Simulation summary

| formula | space group | system | theory | remark | result | observed |
|---|---|---|---|---|---|---|
| monoclinic L-histidine (C6H9N3O2) | - | - | r2SCAN+rVV10 | - | electron effective mass 4.10 electron masses | - |
| Fe13Co2 | C2/m | - | r²SCAN | - | states at the Fermi level 0.67 per eV per atom | - |
| RbTlS | Pnma, #62 | - | r2SCAN+rVV10 | - | field gradient Vzz (Rb) 5.98 ×10²¹ V/m²; field gradient's asymmetry (Rb) 0.54; quadrupole coupling size (Rb) 19.3 MHz; highest NQR line (Rb) 10.1 MHz; field gradient Vzz (Tl) -15.9 ×10²¹ V/m²; field gradient's asymmetry (Tl) 0.26 | - |
| Tl5Hg2Te5 | C2/m, #12 | - | r2SCAN+rVV10 | - | magnetic moment 0.00 μB per atom | - |
| FrNa4Hg3F12 | Im-3 | - | HSE06 | - | calculated gap of one spin 4.42 eV | - |
| Ni4ZnSb | C2/m, #12 | - | HSE06 | - | volume 12.4 Å³ per atom | - |
| LuAu4 | I4/m, #87 | - | PBEsol+SOC | - | electron phonon coupling lambda 0.22; three lowest branches share of lambda 35 %; superconducting temperature 0.00 K; superconducting temperature anisotropic 0.00 K; Sommerfeld coefficient with phonon enhancement 3.9 mJ/(K² mol of formula units); states of both spins at Fermi level 0.27 per eV per atom | - |
| Y2Ag2Se3S | Cm | - | r²SCAN | - | elastic constant (C44) 30.0 GPa; elastic constant (C55) 29.0 GPa; elastic constant (C66) 24.2 GPa; elastic constant (C15) -0.7 GPa; elastic constant (C25) -1.2 GPa; elastic constant (C35) -0.9 GPa | - |
| BaSiN2 | Cmce, #64 | conduction electrons | r2SCAN+SOC | - | Seebeck coefficient at 600 K (doping 1e+18 per cm³) -724 μV/K; Seebeck coefficient at 600 K (doping 1e+19 per cm³) -526 μV/K; Seebeck coefficient at 600 K (doping 1e+20 per cm³) -330 μV/K; Seebeck coefficient at 600 K (doping 1e+21 per cm³) -149 μV/K | - |
| Sr2GdMoO6 | P21/c | - | r2SCAN+U | - | elastic constant (C11) 225 GPa; elastic constant (C12) 119 GPa; elastic constant (C13) 81.9 GPa; elastic constant (C22) 229 GPa; elastic constant (C23) 76.6 GPa; elastic constant (C33) 265 GPa | - |
| AuGaS2 | I-42d | - | r²SCAN | - | electron density of states mass 0.091 m_e; effective density of conduction states at 300 K 6.9e+17 per cm³; distance to the next conduction band 2.29 eV; hole mass 0.59 m_e; hole density of states mass 0.78 m_e; effective density of valence states at 300 K 1.7e+19 per cm³ | - |
| CsNaSb | I4/mmm, #139 | - | r2SCAN+rVV10 | - | energy above hull 56 meV/atom; cohesive energy 2.11 eV/atom; density 3.74 g/cm³; formation energy with spin-orbit coupling -0.540 eV/atom | - |
| Ca2Pd4Sb3As | P-4m2, #115 | - | r²SCAN | - | absorption of a small sphere in water (400 to 700 nm) 30 μm²/μm³; absorption of a small sphere in water (700 to 1350 nm) 5.1 μm²/μm³ | - |
| CaTlBr3 | P2_1/m, #11 | - | TASK | doubtful | hole mass (harmonic mean over directions) 1.157 m_e | - |
| LaAuAl6 | P4/mmm, #123 | - | r²SCAN | - | formation energy -0.42 eV per atom | - |
| Ca3PtN | Pnma | - | r²SCAN | - | elastic constant (C11) 94.3 GPa; elastic constant (C12) 38.4 GPa; elastic constant (C13) 51.3 GPa; elastic constant (C22) 120 GPa; elastic constant (C23) 43.1 GPa; elastic constant (C33) 105 GPa | - |
| Ti6InSb | Amm2, #38 | 121Sb Mössbauer parameters | r²SCAN | - | isomer shift against InSb (Sb) 2.77 mm/s; quadrupole coupling (Sb) -1.25 mm/s; field gradient Vzz (Sb) 2.85 ×10²¹ V/m²; field gradient's asymmetry (Sb) 0.74 | - |
| CsYbS2 | P63/mmc | - | HSE06 | - | lattice constant a 4.009 Å; lattice constant c 15.99 Å; density 5.524 g/cm³; mean distance to the nearest neighbour 2.905 Å | a = 4.022 Å |
| Sc2V2Ge2N | I4/mmm | - | r²SCAN | The state that began with all its spins parallel has moments of quite other sizes, and lies 106 meV per spin above this order in r2SCAN, which is far more than in the model. So its spins don't follow the model, and none of these values can be relied on | mean spins with what they induce (V) 2.01 μB | - |
| Al4PAs2Sb | P-4m2, #115 | - | LDA | - | bulk modulus 74 GPa | - |
| AgCuAl2O4 | P-6m2, #187 | - | r²SCAN | - | rms displacement at 298 K (Ag, c) 0.061 Å; rms displacement at 298 K (Ag, perpendicular to c) 0.080 Å; rms displacement at 298 K (Cu, c) 0.056 Å; rms displacement at 298 K (Cu, perpendicular to c) 0.101 Å; rms displacement at 298 K (Al, c) 0.064 Å; rms displacement at 298 K (Al, perpendicular to c) 0.057 Å | - |
| U3ZrC4 | P2/c, #13 | - | r²SCAN | - | states at the Fermi level per eV per atom of its element (U 6d) 0.33; states at the Fermi level per eV per atom of its element (U 5f) 1.32; states at the Fermi level per eV per atom of its element (Zr 4d) 0.36; states at the Fermi level per eV per atom of its element (C 2p) 0.048 | - |
| BaNpO4(OH)·H2O | P-1 | - | r2SCAN+SOC | The undoped crystal's own electrons and holes change the coefficient by 10 μV/K or more up to 10¹⁸ per cm³ at 900 K, and the second set's often at heavier doping and lower temperature too. Those values hang on the gap, and on giving electrons and holes the same relaxation time. r2SCAN usually makes a gap too narrow. HSE06 gives these bands a gap of 3.18 eV; The holes are so heavy that they may hop rather than move in bands, which the calculation assumes | undoped Seebeck coefficient (900 K) 798 μV/K | - |
| YZr2Sn | Cmcm, #63 | - | r²SCAN | - | elastic constant (C11) 115 GPa; elastic constant (C12) 44.5 GPa; elastic constant (C13) 68.4 GPa; elastic constant (C22) 173 GPa; elastic constant (C23) 43.0 GPa; elastic constant (C33) 115 GPa | - |